Compound  Space group  Case  Method  Remark  Result  measured
W3GaAl3Ge2  C2  -  r²SCAN  -  shear modulus 115 GPa; Young's modulus 285 GPa; Poisson ratio 0.24; density 10.5 g/cm³; hydrostatic bulk modulus 184 GPa; universal anisotropy index 0.40  -
CsTl2SeF  P21/m  -  HSE  -  calculated band gap 1.5 eV  -
CuInS3Sr  #63  -  LDA  doubtful: it includes the strain energy of another functional's geometry  formation energy -1.1 eV/atom  -
ordered Zr1.5Ti1.5Te2  #38  -  LDA  doubtful: it includes the strain energy of another functional's geometry  formation energy -0.6 eV/atom  -
Ge2Te3  #162  (10-11) face, terminated by Te over Ge  r2SCAN+rVV10  -  work function 5.1 eV  -
Ba3Sr4In4  Immm  -  r²SCAN  -  resistivity times mean free path along worst axis 112 ×10⁻¹⁶ Ω m²; spin polarisation of current 59 %  -
MnSb3Zr5  #189  -  r²SCAN  -  field gradient Vzz (Mn) -4.20 ×10²¹ V/m²; field gradient's asymmetry (Mn) 0.01; quadrupole coupling size (Mn) 33.5 MHz; highest NQR line (Mn) 10.0 MHz  -
P2PtSi3  #1  -  r²SCAN  -  isochoric specific heat at 298 K 0.357 J/(g K)  -
MgSe3Zr  #11  -  r2SCAN+rVV10  -  mean electron effective mass 0.69 m_e  -
In2Pd3S2  #166  -  r²SCAN  -  field gradient Vzz (S) 0.48 ×10²¹ V/m²; field gradient's asymmetry (S) 0.00; quadrupole coupling size (S) 0.804 MHz; highest NQR line (S) 0.402 MHz  -
AuBiSn2  #11  -  r²SCAN  doubtful: it relaxed to a cell whose proportions differ from the given one's by over 8%  formation energy 0.1 eV/atom  -
Rh2VGe  Pmmn  -  r²SCAN  -  electrons per atom (filled shells, Rh 4d) 8.3; band centre from the Fermi level (filled shells, Rh 4d) -3.18 eV; electrons per atom (filled shells, V 3d) 3.8; band centre from the Fermi level (filled shells, V 3d) -2.19 eV; electrons per atom (filled shells, Ge 4s) 1.4; band centre from the Fermi level (filled shells, Ge 4s) -10.06 eV  -
Bi4MgS7  Cm  -  r2SCAN+rVV10  -  energy above hull 18 meV/atom; cohesive energy 3.44 eV/atom; density 6.11 g/cm³; formation energy with spin-orbit coupling -0.537 eV/atom  -
LaRh2Al9  I41/amd  -  r²SCAN  -  bulk modulus 113 GPa  -
ordered MnGa0.5Al0.5  #123  -  r²SCAN  -  shear modulus 75 GPa; Young's modulus 181 GPa  -
AgKSe  #129  -  r2SCAN+rVV10  -  volume 25 Å³/atom  volume 25.84 Å³/atom (diffraction)